Computed values

We ran r²SCAN+rVV10 on MgIn2Te4 (magnesium indium telluride) in #82 and found that its lowest optical phonon frequency ω_opt(Γ) is 50 cm⁻¹ and its maximum zone-center phonon frequency with LO-TO splitting is 272 cm⁻¹.
When ZrSiC2 in R3m (+2.25% uniaxial strain along [0001]) is calculated with mBJ, the average electron effective mass is 0.54 m₀.
We ran DFT (r2SCAN) on AgF3 (silver trifluoride) in #167 and found that its largest altermagnetic band splitting is 0.02 eV.
When RbN3 (rubidium azide) in #123 is calculated with r²SCAN+D3(BJ), the mh* (harmonic average over directions) is 2.143 m₀.
We ran DFT (r2SCAN) on half-Heusler YPdSb in F-43m and found that its density is 7.41 g/cm3, its signed distance to the hull of all other phases (positive above) is -141 meV atom⁻¹ and its atomization energy per atom is 4.83 eV/atom.
When BeNF7 in #36 is calculated with a learned potential, harmonic, on a structure that the potential relaxed and DFT didn't, the MLIP-predicted lowest ω_opt(Γ) (< 0 if imaginary) is -21 cm⁻¹, the ω_max(Γ) (MLIP, no LO-TO splitting) is 1211 cm⁻¹, the lowest phonon frequency at cell-doubling wavevectors from a machine-learning potential (negative if imaginary) is -29 cm⁻¹, the MLIP minimum phonon frequency ω_min (negative if imaginary, otherwise 0) is -29 cm⁻¹ and the MLIP maximum phonon frequency is 1233 cm⁻¹.
We ran DFT (r2SCAN) on LiReO4 in C2/m (remark: without LO-TO splitting) and found that its highest-frequency Γ mode without LO–TO splitting is 1024 cm⁻¹.
When Sc2MgGa2 in #127 is calculated with DFT-PBE, the formation enthalpy is -0.51 eV/atom.
When a two-dimensional crystal of brucite-type H2CoO2 (3 layers) is calculated with rev-vdW-DF2, the cleaving energy is 0.55 J/m2.
When NaI (sodium iodide) in #225 (at 1 GPa) is calculated with PET-OMAD-S (machine-learned potential), the isotropic aggregate VP is 2.929 km/s, the polycrystalline transverse sound velocity is 1.606 km/s and the Debye temperature from elastic constants is 169.4 K. Measurements on NaI (Fm-3m) at ambient pressure find a longitudinal speed of sound of 2.72 km/s (298 K) and a Debye temperature of 164 K (calorimetric, near 0 K, from T^3 law). Measurements on NaI (NaCl structure, Fm-3m) at ambient pressure find a transverse speed of sound of 1.518 km/s (polycrystal, derived from elastic constants and density, VRH average).
We ran a learned potential, on a structure that the potential relaxed and DFT didn't on YTe2I in #63 and found that its MLIP-relaxed volume (no DFT relaxation) is 31.18 Å³/atom, its MLIP formation energy (MLIP-relaxed structure, no DFT relaxation) is -1.035 eV/atom and its MLIP energy above competing phases (MLIP-relaxed structure, no DFT relaxation) is 239 meV atom⁻¹.
When Ca2MgP2 in #62 is calculated with DFT (r2SCAN), the net magnetization is 0.00 μ_B/atom.
We ran DFT (r2SCAN) on CuBS2 in #122 and found that its maximum phonon frequency ω_max at the Gamma point (no NAC) is 654 cm⁻¹, its wavenumber of the most intense Raman band in the 120–400 cm⁻¹ region is 351 cm⁻¹, its Raman efficiency of the most intense line between 120 and 400 cm⁻¹ is 607.4 10⁻⁹ per cm and steradian, its combined scattering efficiency of all Raman peaks from 120 to 400 cm⁻¹ (longitudinal optical phonons omitted) is 1554.5 10⁻⁹ per cm and steradian and its peak area of the strongest Raman mode in the 120–400 cm⁻¹ region normalized to the area of the entire spectrum is 30 %.
When PbAu2O2 in #15 is calculated with r²SCAN+rVV10, the V/N is 17.5 Å³/atom.
When SrPd5 in #191 is calculated with WC, the V/N is 18.1 Å³/atom. In experiments on it, the volume is 18.66 Å³/atom (diffraction).
We ran HSEsol on SrAgAs in #187 and found that its V/N is 24.6 Å³/atom. In experiments on SrAgAs (P63/mmc), the volume is 24.55 Å³/atom (diffraction).